{"compound": "CmV(PO4)2", "space_group": "#5", "method": "r2SCAN+U", "energy above hull [meV/atom]": 26, "density [g/cm³]": 5.54, "net moment [μB per formula unit]": 0.00, "formation energy with spin-orbit coupling [eV/atom]": -2.880}
{"compound": "Cu2Sm2Ba4O9", "space_group": "#118", "method": "hybrid DFT (HSE06)", "remark": "4f moments left out", "sizes of the largest moments within atomic spheres (Cu) [μB]": 0.66}
{"compound": "AlInS2(100) slab", "space_group": "#140", "system": "7.8 Å thick", "method": "SCAN+rVV10", "work function [eV]": 5.2}
{"compound": "Rh3HfY2", "space_group": "#164", "method": "DFT (r2SCAN)", "colour CIELAB (L*)": 71, "colour CIELAB (a*)": 4, "colour CIELAB (b*)": 10, "colour CIELAB (C*)": 11}
{"compound": "InV7O18", "space_group": "R32", "system": "temperature: 300", "method": "Boltzmann equation in PET-OMat, on a structure that the potential relaxed and DFT didn't", "mean width of the phonons, as a share of their frequency, at 300 K by the Boltzmann equation in a learned potential [%]": 5.99, "share of the lattice thermal conductivity that is tunnelling between modes at 300 K by the Boltzmann equation in a learned potential [%]": 29.88, "share of the heat-carrying phonons' scattering that is by four-phonon collisions at 300 K by the Boltzmann equation in a learned potential [%]": 36.4, "free path beyond which half of the heat is carried at 300 K by the Boltzmann equation in a learned potential [nm]": 6.3}
{"compound": "GaO", "space_group": "#92", "system": "temp. 300 K", "method": "DFT (r2SCAN)", "lattice thermal conductivity [W/(m K)]": 9.0, "isotopically pure lattice thermal conductivity [W/(m K)]": 9.0, "lattice thermal conductivity in 100 nm grains [W/(m K)]": 4.9, "lattice thermal diffusivity [mm²/s]": 4.5, "isochoric heat capacity [MJ/(m³ K)]": 2.01, "heat capacity weighted anharmonic linewidth percent of frequency": 1.7}
{"compound": "film of crystalline Re on HfO2", "method": "r2SCAN with HSE06 band edges", "remark": "a learned potential made the glass; doubtful", "hole barrier [eV]": 3.536}
{"compound": "Mn4N", "space_group": "Pm-3m", "method": "hybrid DFT (HSE06)", "calculated band gap [eV]": 0.0}
{"compound": "InGaZnO4", "space_group": "P2/m", "system": "Sn on Ga's site next to a vacancy of In, an ordered alloy", "method": "hybrid DFT (HSE06)", "remark": "Sn_Ga–v_In(-1) can rearrange into a lower defect; Sn_Ga–v_In can rearrange into a lower defect", "binding energy (positive if they attract) (Sn_Ga(+1) + v_In(-2) → Sn_Ga–v_In(-1)) [eV]": 0.69}
{"compound": "3R β-CuCNS", "system": "under uniaxial strain of -0.8% in the [11-20] direction", "method": "WC", "electron effective mass [m_e]": 0.51}
{"compound": "ThSrP2", "space_group": "#141", "method": "a fit to the RPA's screening (on r2SCAN's bands)", "inverse range of the screening [Å⁻¹]": 1.25}
{"compound": "Al2CaS4", "space_group": "#66", "measured": "Al2CaS4 (Fddd): optical gap 4.83 eV (at 13 K, by optical absorption, on a single crystal)", "method": "DFT (PBEsol)", "calculated band gap [eV]": 3.6}
{"compound": "Fe2Nb3", "space_group": "#123", "method": "r2SCAN+SOC", "magnetic anisotropy constant [MJ/m³]": 0.27, "magnetic anisotropy energy [meV per magnetic atom]": 0.066, "magnetic anisotropy field [T]": 2.0, "magnetic hardness parameter": 1.69, "bound on the energy product [kJ/m³]": 24, "spin magnetisation [T]": 0.35}
{"compound": "anatase TiO2", "space_group": "#141", "system": "defect pair of a F-on-O substitution and a Ti vacancy defect", "method": "hybrid DFT (HSE06)", "remark": "the host may rearrange around F_O–v_Ti(+2); the host may rearrange around v_Ti(0)", "binding energy (positive if they attract) (F_O(+1) + v_Ti(0) + h⁺ → F_O–v_Ti(+2)) [eV]": 0.80}
{"compound": "AlTlF4", "space_group": "#123", "measured": "density 6.09 g/cm³ (tetragonal), a = 3.61, c = 6.37 Å (KAlF4 type)", "method": "hybrid DFT (HSE06)", "density [g/cm³]": 5.903, "mean distance to the nearest neighbour [Å]": 1.991, "lattice constant a [Å]": 3.665, "lattice constant c [Å]": 6.439, "mean distance from the Tl site to its 8 nearest neighbours [Å]": 2.969}
{"compound": "Pb2MoP3O11", "space_group": "#14", "method": "r2SCAN+U", "electron mass (along a) [m_e]": 1.4, "electron mass (along b) [m_e]": 2.5, "electron mass (normal to the ab plane) [m_e]": 17}
{"compound": "Au7Mg3", "space_group": "#12", "method": "DFT (r2SCAN)", "reflectance (450 nm) [%]": 66, "reflectance (550 nm) [%]": 73, "reflectance (633 nm) [%]": 78, "reflectance (650 nm) [%]": 78}
{"compound": "CaCu2Zn9", "space_group": "I41/amd", "method": "DFT (r2SCAN)", "volume [Å³/atom]": 15}
{"compound": "TlPF6", "space_group": "#148", "method": "r2SCAN shifted to the HSE06 gap+SOC", "refractive index at 589 nm (across c)": 1.56, "refractive index at 589 nm (along c)": 1.57}
{"compound": "Cu2RhZr", "space_group": "#119", "method": "DFT (r2SCAN)", "mean Bader charge (Zr) [e]": 1.62, "mean Bader charge (Rh) [e]": -0.97, "mean Bader charge (Cu) [e]": -0.32}
{"compound": "monoclinic HfO2", "system": "defect pair of a C-on-O substitution and a F interstitial defect", "method": "hybrid DFT (HSE06)", "remark": "C_O–F_i(+5) can rearrange into a lower defect; C_O–F_i(+5) may not be converged; C_O–F_i(+4) can rearrange into a lower defect; C_O–F_i can rearrange into a lower defect", "transition level above valence band (+5/+4) [eV]": 1.37, "transition level below conduction band (+5/+4) [eV]": 4.31}
{"compound": "Mn3CoO8", "space_group": "#186", "system": "temp. 300 K", "method": "r2SCAN+U", "frequency below which heat is carried (50%) [cm-1]": 91, "frequency below which heat is carried (90%) [cm-1]": 188}
{"compound": "CuRh5Zr6", "space_group": "#71", "method": "DFT (r2SCAN)", "interband ε2 (3 eV)": 9.9, "interband ε2 (5 eV)": 12}
{"compound": "TiBa2O4", "space_group": "#14", "system": "N-on-O substitution, atomic position 4e: 0.28, 0.01, 0.57", "method": "hybrid DFT (HSE06)", "remark": "further charges may be stable", "transition level above valence band (0/-1) [eV]": 2.56, "transition level below conduction band (0/-1) [eV]": 3.20}
{"compound": "ZnIr2Ca8", "space_group": "#8", "method": "DFT (r2SCAN)", "states at the Fermi level [per eV per atom]": 0.57}
{"compound": "La2Ni3SnGe4", "space_group": "P-4m2", "method": "DFT (r2SCAN)", "volume [Å³/atom]": 19}
{"compound": "Pd12Ag3Sb", "space_group": "P4/mmm", "method": "DFT (r2SCAN)", "formation energy [eV/atom]": -0.1}
{"compound": "SnGeMoO6", "space_group": "#102", "method": "DFT (r2SCAN)", "remark": "without LO-TO splitting", "highest zone-center phonon [cm-1]": 779}
{"compound": "Ti4CuSe8", "space_group": "#164", "method": "DFT (PBEsol)", "shear modulus [GPa]": 36, "Young's modulus [GPa]": 89}
{"compound": "WNb2Ta2Ti4", "space_group": "#2", "method": "DFT (r2SCAN)", "plasma frequency [eV]": 4.01, "rms Fermi velocity [×10⁵ m/s]": 2.81, "resistivity times mean free path [×10⁻¹⁶ Ω m²]": 9.32, "lowest plasma frequency [eV]": 3.79, "highest plasma frequency [eV]": 4.34, "resistivity times mean free path along best axis [×10⁻¹⁶ Ω m²]": 8.05}
{"compound": "RuFeMg2O6", "space_group": "#146", "system": "temp. 600 K", "method": "r2SCAN+U", "frequency below which heat is carried in 100 nm grains (50%) [cm-1]": 106, "frequency below which heat is carried in 100 nm grains (90%) [cm-1]": 212}
{"compound": "UAt4", "space_group": "#12", "method": "r2SCAN+rVV10", "volume [Å³/atom]": 47}